Computed values

* NdRhIn2 [Cmcm, no. 63]: r2SCAN, quasi-harmonic to first order, at constant pressure, with the electrons' part, if any C_p(300 K) from r2SCAN 101.2 J/(mol K)
* BaNiC2 [Amm2, no. 38]: DFT (r2SCAN) vib. entropy (50 K) 9.2 J/(mol K), vib. entropy (100 K) 29.6 J/(mol K), vib. entropy (200 K) 67.2 J/(mol K), vib. entropy (298 K) 96.0 J/(mol K), vib. entropy (600 K) 155.6 J/(mol K), vib. entropy (1000 K) 203.2 J/(mol K)
* AgAu3Zn4 [R-3m, no. 166]: DFT (r2SCAN) energy above the ground-state hull 4 meV atom⁻¹, cohesion energy 2.57 eV/atom, N(E_F) 0.24 per eV per atom, band-structure Sommerfeld coefficient γ_band 4.48 mJ/(mol K²), ρ 12.78 g cm⁻³, heat of formation with spin-orbit effects included -0.199 eV/atom
* BaSrTa2O7 [Immm, no. 71]: DFT (r2SCAN) mean atomic volume V_at (T = 300 K) 14.60 Å³ per atom, theoretical density at a temperature of 300 K 7.23 g cm⁻³, static bulk modulus 122 GPa, inverse compressibility at 0 K 118 GPa, inverse compressibility at 300 K 115 GPa, heat capacity C_p at 300 K 222 J/(mol K); vs lab value: volume 14.35 Å³/atom (diffraction)
* HfAgB [P-3m1, no. 164]: DFT (r2SCAN) energy above the ground-state hull 85 meV atom⁻¹, cohesion energy 5.63 eV/atom, N(E_F) 0.35 per eV per atom, band-structure Sommerfeld coefficient γ_band 2.49 mJ/(mol K²), ρ 11.18 g cm⁻³, heat of formation with spin-orbit effects included -0.487 eV/atom
* BaSrCu2S2F2 [P4mm, no. 99]: DFT (r2SCAN) Cv (T = 50 K) 64.8 J/(mol K), Cv (T = 100 K) 124.8 J/(mol K), Cv (T = 200 K) 172.8 J/(mol K), Cv (T = 298 K) 186.4 J/(mol K), Cv (T = 600 K) 196.0 J/(mol K), Cv (T = 1000 K) 198.4 J/(mol K)
* IrNiO4 [P2/c, no. 13], (001)-oriented surface, 10.0 Å thick: PBEsol+DMFT coefficient of the T-linear term in the electronic heat capacity 38.196 mJ/(mol K²)
* K3MgNp2O9 [P-3m1, no. 164]: DFT (r2SCAN) energy above the ground-state hull 58 meV atom⁻¹, cohesion energy 5.24 eV/atom, N(E_F) 0.74 per eV per atom, band-structure Sommerfeld coefficient γ_band 26.4 mJ/(mol K²), ρ 5.90 g cm⁻³
* HfNiC [P-62m, no. 189]: PBEsol+DMFT coefficient of the T-linear term in the electronic heat capacity 0.825 mJ/(mol K²)
* Ti5WMn4 [P4/mmm]: DFT (r2SCAN) energy above the ground-state hull 39 meV atom⁻¹, cohesion energy 4.50 eV/atom, N(E_F) 1.17 per eV per atom, band-structure Sommerfeld coefficient γ_band 27.6 mJ/(mol K²), ρ 7.06 g cm⁻³, heat of formation with spin-orbit effects included -0.068 eV/atom
* PrPd2Si [Pnma, no. 62]: DFT (r2SCAN) energy above the ground-state hull 3 meV atom⁻¹, N(E_F) 0.41 per eV per atom, band-structure Sommerfeld coefficient γ_band 3.88 mJ/(mol K²), ρ 8.44 g cm⁻³
* Sc4Zr [I4/m, no. 87]: DFT (r2SCAN) energy above the ground-state hull 75 meV atom⁻¹, cohesion energy 4.29 eV/atom, N(E_F) 1.23 per eV per atom, band-structure Sommerfeld coefficient γ_band 14.55 mJ/(mol K²), ρ 3.68 g cm⁻³
* Rb2LiAsO4 [Cmc2_1, no. 36]: DFT (r2SCAN) vib. entropy (50 K) 31.2 J/(mol K), vib. entropy (100 K) 80.8 J/(mol K), vib. entropy (200 K) 158.4 J/(mol K), vib. entropy (298 K) 216.0 J/(mol K), vib. entropy (600 K) 336.8 J/(mol K), vib. entropy (1000 K) 433.6 J/(mol K)
* skutterudite PrRu4P12: DFT (r2SCAN) energy above the ground-state hull 12 meV atom⁻¹, N(E_F) 0.25 per eV per atom, band-structure Sommerfeld coefficient γ_band 10.0 mJ/(mol K²), ρ 5.77 g cm⁻³
* Pt4NiCd [P4/mmm, no. 123]: PBEsol+DMFT coefficient of the T-linear term in the electronic heat capacity 29.256 mJ/(mol K²)
* Ti3Nb3Sn2 [R32, no. 155]: DFT (r2SCAN) energy above the ground-state hull 44 meV atom⁻¹, cohesion energy 5.26 eV/atom, N(E_F) 1.26 per eV per atom, band-structure Sommerfeld coefficient γ_band 23.76 mJ/(mol K²), ρ 7.49 g cm⁻³, heat of formation with spin-orbit effects included -0.282 eV/atom
* Pd2CoSn [F-43m, no. 216]: PBEsol+DMFT coefficient of the T-linear term in the electronic heat capacity 50.44 mJ/(mol K²)
* MgB [R-3m]: r2SCAN+rVV10 vib. entropy (50 K) 0.6 J/(mol K), vib. entropy (100 K) 4.6 J/(mol K), vib. entropy (200 K) 17.4 J/(mol K), vib. entropy (298 K) 29.8 J/(mol K), vib. entropy (600 K) 58.4 J/(mol K), vib. entropy (1000 K) 82.2 J/(mol K)
* Ti5Ga2Sb [I4/mcm, no. 140]: DFT (r2SCAN) energy above the ground-state hull 51 meV atom⁻¹, cohesion energy 4.47 eV/atom, N(E_F) 0.78 per eV per atom, band-structure Sommerfeld coefficient γ_band 14.72 mJ/(mol K²), ρ 6.04 g cm⁻³, heat of formation with spin-orbit effects included -0.511 eV/atom
* ZrAgAl [Cmcm, no. 63]: DFT (r2SCAN) energy above the ground-state hull 61 meV atom⁻¹, cohesion energy 4.36 eV/atom, N(E_F) 0.44 per eV per atom, band-structure Sommerfeld coefficient γ_band 3.09 mJ/(mol K²), ρ 6.79 g cm⁻³
* Mn2CoGa [Imm2]: DFT (r2SCAN) Cv (T = 50 K) 18.4 J/(mol K), Cv (T = 100 K) 55.6 J/(mol K), Cv (T = 200 K) 84.8 J/(mol K), Cv (T = 298 K) 92.4 J/(mol K), Cv (T = 600 K) 98.0 J/(mol K), Cv (T = 1000 K) 99.2 J/(mol K)
* VMo3Se6Te2 [P3m1, no. 156]: PBEsol+DMFT coefficient of the T-linear term in the electronic heat capacity 20.59 mJ/(mol K²)
* V2IrGa [Immm, no. 71]: DFT (r2SCAN) energy above the ground-state hull 76 meV atom⁻¹, cohesion energy 5.27 eV/atom, N(E_F) 0.44 per eV per atom, band-structure Sommerfeld coefficient γ_band 4.16 mJ/(mol K²), ρ 11.05 g cm⁻³, heat of formation with spin-orbit effects included -0.444 eV/atom
* VNi [Pmma, no. 51]: DFT (r2SCAN) energy above the ground-state hull 9 meV atom⁻¹, cohesion energy 4.86 eV/atom, N(E_F) 0.58 per eV per atom, band-structure Sommerfeld coefficient γ_band 2.76 mJ/(mol K²), ρ 7.73 g cm⁻³